Simulation summary

We ran PBEsol on GaInAl2N4 (space group C2/m) and found that its volume is 9.7 Å³/atom.
When Cu3SbSe4 (space group Pmn2_1, orthorhombic) is calculated with r²SCAN, the elastic constant (C11) is 98.0 GPa, the elastic constant (C12) is 51.8 GPa, the elastic constant (C13) is 40.9 GPa, the elastic constant (C22) is 98.2 GPa, the elastic constant (C23) is 39.4 GPa and the elastic constant (C33) is 121 GPa.
When K2Na3Pb (space group R-3m, rhombohedral) is calculated with r²SCAN, the plasma frequency is 2.97 eV, the rms Fermi velocity is 5.95 ×10⁵ m/s, the resistivity times mean free path is 34.3 ×10⁻¹⁶ Ω m², the lowest plasma frequency is 2.15 eV, the highest plasma frequency is 4.15 eV and the resistivity times mean free path along best axis is 18.4 ×10⁻¹⁶ Ω m².
We ran r²SCAN on Sm6TaO12 (space group R-3, rhombohedral) and found that its volume is 14.6 Å³/atom.
When the (010) surface of CrB-type ZrAl (space group Cmcm) (ending in Zr over Al) is calculated with r²SCAN, the work function is 3.14 eV.
We ran PBEsol on KPrS2 (space group R-3m, rhombohedral) and found that its volume is 26.8 Å³/atom. As measured, it has a volume of 27.77 Å³/atom (302 K, diffraction).
We ran r²SCAN on Ir3W on amorphous ZrO2 (remark: a learned potential made the glass; this method failed a lab check: effective work function on HfO₂) and found that its effective work function is 4.617 eV.
When holes in Al3O3N (space group Pnma, orthorhombic) is calculated with HSE06 + spin-orbit coupling, the Seebeck coefficient at 600 K (doping 1e+18 per cm³) is 711 μV/K, the Seebeck coefficient at 600 K (doping 1e+19 per cm³) is 513 μV/K, the Seebeck coefficient at 600 K (doping 1e+20 per cm³) is 317 μV/K and the Seebeck coefficient at 600 K (doping 1e+21 per cm³) is 138 μV/K.
When Ba2Pd2Bi (space group Immm) is calculated with r²SCAN+rVV10, the electrons per atom (filled shells, Bi 6p) is 4.2 and the band centre from the Fermi level (filled shells, Bi 6p) is -2.29 eV.
We ran PET-OMAD-S (machine-learned potential) on Ta2Co (space group I4/mcm, tetragonal) (uniaxial strain ∥ [110]: -1.5%) and found that its volume is 15.0 Å³/atom. Measurements on unstrained Ta2Co (I4/mcm) find a volume of 15.49 Å³/atom (diffraction).
When a Mn_{Ge} center in Cu2GeSe3 (space group Cm, monoclinic) (1-in-5 replacement) is calculated with PBEsol+DMFT, the largest lasting moment of a d shell in the paramagnet is 4.146 μB and the largest instantaneous moment of a d shell is 4.229 μB.
When Ca3La2 (space group R-3m, rhombohedral) (at 2 GPa) is calculated with r²SCAN, the change in volume is -8.268 %.
When BaZrV2O8 (space group C2/m, monoclinic) is calculated with r²SCAN, the quadrupole coupling size (Zr) is 20.7 MHz, the highest NQR line (Zr) is 5.71 MHz, the field gradient Vzz (V) is 1.60 ×10²¹ V/m², the field gradient's asymmetry (V) is 0.95, the quadrupole coupling size (V) is 2.01 MHz and the highest NQR line (V) is 0.388 MHz.
We ran r²SCAN+U on In2AlMoO6 (space group R3, rhombohedral) (evaluated at temperature T = 300 K) and found that its frequency below which heat is carried (50%) is 68 cm-1 and its frequency below which heat is carried (90%) is 122 cm-1.
We ran r²SCAN + spin-orbit coupling on La2YAuTe5 (space group Cmc2_1, orthorhombic) and found that its valence spin splitting is 32 meV, its valence spin splitting coefficient α is 0.85 eV Å and its conduction spin splitting is 0.00 meV.
When YPd7As2 (space group I4/mmm, tetragonal) is calculated with r²SCAN, the unscreened plasma energy of free electrons is 3.93 eV, the least unscreened plasma energy over polarisations is 3.47 eV, the lowest plasmon is 12.07 eV, the sunlight absorbed by an opaque piece is 46 %, the daylight through a 10 nm film is 22 % and the width of hyperbolic range is 0.00 eV.